Task: estimate the r2SCAN+rVV10 result for ZnAu2Br4 (I-42m).
Answer: electron mass (in the ab plane) 0.22 m_e and electron mass (along c) 0.26 m_e

Q: What does r2SCAN+rVV10 give for C₁₂H₂₀ (P-1, No. 2)?
A: The energy above hull is 68 meV/atom, the cohesive energy is 4.48 eV/atom and the density is 1.19 g/cm³.

Task: estimate the r2SCAN+rVV10 result for CaMg5Sb4 (P-3m1).
Answer: bulk over shear modulus 1.95, longitudinal sound speed 4.41 km/s, transverse sound speed 2.43 km/s, mean sound speed 2.71 km/s, Debye temperature 269 K and minimum lattice thermal conductivity 0.57 W/(m K)

Task: estimate the r2SCAN result for TiNbVAl (F-43m, No. 216).
Answer: shear modulus 67.1 GPa, Young's modulus 172 GPa, Poisson ratio 0.28, density 5.59 g/cm³, hydrostatic bulk modulus 131 GPa and universal anisotropy index 0.87
Experimentally, TiNbVAl (bcc, Im-3m) has a density of 5.5 g/cm³.

Task: estimate the SevenNet-l3i5 (machine-learned potential) result for ordered Cd₀.₆Mg₀.₄S₀.₂Se₀.₈ (R3m, No. 160).
Answer: elastic constant C44 14.27 GPa, Poisson's ratio (Hill average) 0.341, longitudinal speed of sound in a polycrystal 3.958 km/s, transverse speed of sound in a polycrystal 1.945 km/s and elastic Debye temperature 214.1 K

Task: estimate the PBEsol with spin–orbit coupling result for famatinite Cu3SbS4 (I-42m).
Answer: highest phonon energy 40 meV

Task: estimate the BEEF-vdW result for CaBiAsO₆ (P312, No. 149).
Answer: mean electron effective mass 0.44 electron masses

Task: estimate the r2SCAN result for Au₅In (R32, No. 155).
Answer: volume 18.1 Å³ per atom

Q: What does r2SCAN give for La₂N₂Te (C2/c, No. 15)?
A: The hole mass (along b) is 0.33 m_e, the hole mass (at 30° from a) is 1.0 m_e and the hole mass (at 30° from the normal to the ab plane) is 8.9 m_e.

Q: What does HSE06+D3 give for SeO2 (Pmc21) (+2% biaxial strain in the (010) plane)?
A: The calculated band gap is 4.99 eV.

Task: estimate the r2SCAN with spin–orbit coupling result for conduction-band electrons in Ag₂GeS₃ (Imm2, No. 44) (remark: The undoped crystal's own electrons and holes change the coefficient by 10 μV/K or more up to 10¹⁸ per cm³ at 300 K, up to 10¹⁹ at 600 K and up to 10¹⁹ at 900 K, and the second set's often at heavier doping and lower temperature too. Those values hang on the gap, and on giving electrons and holes the same relaxation time. r2SCAN usually makes a gap too narrow. HSE06 gives these bands a gap of 0.80 eV).
Answer: Seebeck coefficient at 300 K (doping 1e+18 per cm³) -224 μV/K, Seebeck coefficient at 300 K (doping 1e+19 per cm³) -100 μV/K and Seebeck coefficient at 300 K (doping 1e+20 per cm³) -55 μV/K

Task: estimate the r2SCAN result for ZrNiIn (Pmma, No. 51).
Answer: colour CIELAB (L*) 78, colour CIELAB (a*) -1, colour CIELAB (b*) 0.00 and colour CIELAB (C*) 1

Q: What does r2SCAN give for Zr₅S₈ (C2/m, No. 12) (remark: metallic, and in good metals electrons carry most of the heat)?
A: The bulk over shear modulus is 1.67, the longitudinal sound speed is 5.45 km/s, the transverse sound speed is 3.14 km/s, the mean sound speed is 3.49 km/s, the Debye temperature is 373 K and the minimum lattice thermal conductivity is 0.84 W/(m K).

Q: What does r2SCAN give for SmNpO₄(01-12) (R-3m, No. 166) (remark: 4f levels left out)?
A: The surface ionization energy is 5.02 eV.

Q: What does vdW-DF2 give for simple cubic arsenic?
A: The volume is 24.2 Å³ per atom.
Experimentally, As (R-3m) has a volume of 21.53 Å³/atom (diffraction).

Q: What does r2SCAN with spin–orbit coupling give for electrons in LiAlB14 (Imma)?
A: The highest power factor over relaxation time (300 K) is 6.3 ×10¹⁰ W/(m K² s), the highest power factor over relaxation time (600 K) is 17 ×10¹⁰ W/(m K² s) and the highest power factor over relaxation time (900 K) is 29 ×10¹⁰ W/(m K² s).